Simulation summary

NaNO3 [Cc]
functional: DFT-PBEsol
volume: 12.9 Å³/atom
experiment: NaNO3 (R-3c): volume = 12.48 Å³/atom (293 K, diffraction)

Lu3Ni2B2C3 [I4/mmm]
functional: DFT-r2SCAN
volume: 12.1 Å³/atom

GeCr3MnO7 [P63]
functional: PBE+U
volume: 11.2 Å³/atom

Cr(NH2)2 [C2/c]
functional: r²SCAN+rVV10
volume: 8.3 Å³/atom

SrAu2Zn2 [I4/mmm]
functional: DFT-r2SCAN
volume: 21.4 Å³/atom

GeSbAs [Pnma]
functional: DFT-r2SCAN
volume: 26.7 Å³/atom

BN [P-6m2], ε_biax = -2% in the (0001) plane
functional: DFT (LDA)
volume: 8.3 Å³/atom
experiment: unstrained BN (F-43m): volume = 5.91 Å³/atom (diffraction)

TaWMo2 [F-43m]
functional: DFT-PBEsol
volume: 15.9 Å³/atom

Na2O [Fm-3m], -1% uniaxial strain along [001]
functional: optB88-vdW
volume: 14.0 Å³/atom
experiment: unstrained Na2O (Fm-3m): volume = 14.25 Å³/atom (diffraction)

MnNiP [P-62m]
functional: DFT-r2SCAN
volume: 11.8 Å³/atom

Hg3MoO6 [R-3]
functional: r²SCAN+rVV10
volume: 13.9 Å³/atom

Mn2BeB2 [Cmmm]
functional: DFT-r2SCAN
volume: 8.4 Å³/atom

In2GaP2As [I-4m2]
functional: DFT (LDA)
volume: 23.8 Å³/atom

SrMgSi [Pnma]
functional: DFT-r2SCAN
volume: 25.4 Å³/atom

HfRh3B [Pm-3m]
functional: r²SCAN+rVV10
volume: 13.6 Å³/atom

Ti2PdPtGeSi [Pmm2], superlattice, 1/1 stacking
functional: DFT (LDA)
volume: 16.5 Å³/atom